According to r2SCAN+rVV10, C2H5N11O2 [#2] has a hole mass (at 3° from [011]) of 22 m_e and a hole mass (at 16° from [11−1]) of 44 m_e.
According to r2SCAN, NaSi [#15] has a shear modulus of 11 GPa and a Young's modulus of 28 GPa.
At the PBEsol+DMFT level, CuNi5Mn2 [#139] shows a largest lasting moment of a d shell in the paramagnet of 3.494 μB and a largest instantaneous moment of a d shell of 3.658 μB.
According to r2SCAN, Nd5Sb3 [#193] has a root mean square Fermi speed of 0.32 ×10⁶ m/s, a coupling weighted logarithmic mean phonon energy of 11 meV, a coupling weighted root mean square phonon energy of 12 meV, a lambda times mean square phonon energy of 60 meV², a phonon energy below which half of lambda lies of 10 meV and a highest phonon energy of 20 meV.
According to SOGGA, BaSrSb [P4/nmm] has a formation energy of -0.8 eV/atom.
At the r2SCAN level, V11W2 [#166] shows a states at Fermi level with spin-orbit coupling of 0.59 per eV per atom and a cohesive energy with spin-orbit coupling of 5.06 eV/atom.
According to vdW-DF-C09, Ti7Mn2 [#12] (-0.8% biaxial strain parallel to (001)) has a density of states within about 0.2 eV of the Fermi level of 1.047 states/eV per atom.
According to r2SCAN shifted to the HSE06 gap, KNaBeH4 [#173] has a refractive index at long wavelengths of 1.58, an electronic permittivity of 2.50, a refractive index at 589 nm of 1.61, a birefringence at long wavelengths of 0.004, a birefringence at 589 nm of 0.005 and a Abbe number of 29.
According to r2SCAN, the (105) face of Ti2NbB4 [#44] has a surface energy of 3.3 J/m2.
At the r2SCAN+rVV10 level, Rb3Sn2Br4Cl3 [#44] shows an energy above hull of 64 meV/atom, a cohesive energy of 3.15 eV/atom, a density of 3.47 g/cm³ and a formation energy with spin-orbit coupling of -1.536 eV/atom.
According to r2SCAN, Y5Ru2O12 [#12] has a mean phonon frequency (Y) of 189 cm-1, a mean phonon frequency (Ru) of 266 cm-1 and a mean phonon frequency (O) of 429 cm-1.
According to r2SCAN, Ca2MgAl3 [#166] has a colour CIELAB (L*) of 81, a colour CIELAB (a*) of 5, a colour CIELAB (b*) of 1 and a colour CIELAB (C*) of 5.
At the HSE06 level, Ge on La's site next to Ge on La's site in hexagonal La2O3 [P-3m1] shows a metastable transition level above valence band (+2/+1) of 3.56 eV, a metastable transition level below conduction band (+2/+1) of 1.75 eV, a metastable transition level above valence band (+1/0) of 2.40 eV, a metastable transition level below conduction band (+1/0) of 2.91 eV, a metastable transition level above valence band (0/-1) of 4.44 eV and a metastable transition level below conduction band (0/-1) of 0.87 eV.
At the r2SCAN level, rhombohedral GaF3 shows a hole mass (in the ab plane) of 9.7 m_e and a hole mass (along c) of 6.9 m_e.
At the revPBE level, K2Mn(SO4)2·2H2O [#2] (remark: it relaxed far from the starting structure) shows a computed band gap of 3.0 eV.
According to r2SCAN + spin-orbit coupling, hole carriers in monoclinic Sr2SiO4 (remark: The holes are so heavy that they may hop rather than move in bands, which the calculation assumes) has a Seebeck coefficient at 300 K (doping 1e+18 per cm³) of 706 μV/K, a Seebeck coefficient at 300 K (doping 1e+19 per cm³) of 508 μV/K, a Seebeck coefficient at 300 K (doping 1e+20 per cm³) of 313 μV/K and a Seebeck coefficient at 300 K (doping 1e+21 per cm³) of 137 μV/K.
At the r2SCAN level, LaAu3Zn [#62] shows a resistivity times mean free path along worst axis of 20.8 ×10⁻¹⁶ Ω m².
According to r2SCAN, ScAlSi [#62] has a computed band gap of 0.0 eV.
According to r2SCAN+rVV10, YNiSi3 [#65] has a longitudinal speed of sound of 7.35 km/s, a transverse speed of sound of 4.47 km/s and a Debye temperature of 580 K. As measured, YNiSi3 (Cmmm) has a Debye temperature of 466 K (orthorhombic Cmmm, single crystal, calorimetric, thermal relaxation calorimetry).
According to r2SCAN+rVV10 with HSE06 band edges, Pca2_1 ZrO2 (100)/P4_32_12 ZnP2 (001) has a valence offset (film less substrate) of -3.10 eV and a conduction offset (film less substrate) of 0.280 eV.
At the HSE06 level, the (001) face of ScNiAl2 [#63] (film 16.6 angstroms in thickness) (remark: doubtful: it includes the strain energy of another functional's geometry) shows a surface energy of 2.1 J/m2.
At the r2SCAN level, the neutral N vacancy in ZnCN2 [#122] (μ_N at the N-rich limit) shows a formation energy of 3.2 eV.
According to r2SCAN, TmFe4B [P6/mmm] has a net moment without 4f moments of 8.37 μB per formula unit, a magnetisation without 4f moments of 1.27 T and a spin polarisation at Fermi level percent without 4f moments of -8.
At the r2SCAN+rVV10 shifted to the HSE06 gap level, Li3YU2Te6 [#12] shows a refractive index at long wavelengths of 3.04, an electronic permittivity of 9.24, a refractive index at 589 nm of 2.55, a birefringence at long wavelengths of 0.564, a birefringence at 589 nm of 0.548 and an onset of direct absorption at 1 per μm of 1.00 eV.
According to r2SCAN + spin-orbit coupling, La4FeZn3 [#123] has a spin magnetisation of 0.13 T.
At the PBEsol+DMFT level, Au5Pd [#123] shows a largest lasting moment of a d shell in the paramagnet of 0.015 μB, a largest instantaneous moment of a d shell of 0.604 μB and a mass enhancement of the quasiparticles of 1.008.
According to HSE06, CsYSnBr6 [#149] has a computed band gap of 4.2 eV.
According to r2SCAN, LaAu3 [#194] has a density of 13.36 g/cm³, a cohesive energy of 4.27 eV/atom and a states at Fermi level of 0.35 per eV per atom.
According to r2SCAN + spin-orbit coupling, Sr2AuN [#63] (remark: The undoped crystal's own electrons and holes change the coefficient by 10 μV/K or more up to 10²⁰ per cm³ at 300 K, up to 10²⁰ at 600 K and up to 10²¹ at 900 K, and the second set's often at heavier doping and lower temperature too. Those values, of which some even have their sign reversed, hang on the gap, and on giving electrons and holes the same relaxation time. r2SCAN can close a real gap) has a undoped Seebeck coefficient (300 K) of -39 μV/K, a undoped Seebeck coefficient (600 K) of -44 μV/K and a undoped Seebeck coefficient (900 K) of -49 μV/K.
At the HSE06 level, rock-salt YbSe [#225] shows an elastic constant C33 of 119 GPa, an elastic constant C44 of 28.6 GPa and an elastic constant C66 of 28.6 GPa.
At the r2SCAN level, Ti2ZnAl [#123] shows a plasma frequency of 4.08 eV, a rms Fermi velocity of 4.71 ×10⁵ m/s, a resistivity times mean free path of 14.8 ×10⁻¹⁶ Ω m², a lowest plasma frequency of 3.37 eV, a highest plasma frequency of 4.39 eV and a resistivity times mean free path along best axis of 13.0 ×10⁻¹⁶ Ω m².
According to r2SCAN, LaY2RhAl3Si2 [#38] has a plasma frequency of 2.62 eV, a rms Fermi velocity of 4.35 ×10⁵ m/s, a resistivity times mean free path of 32.4 ×10⁻¹⁶ Ω m², a lowest plasma frequency of 2.39 eV, a highest plasma frequency of 2.99 eV and a resistivity times mean free path along best axis of 23.2 ×10⁻¹⁶ Ω m².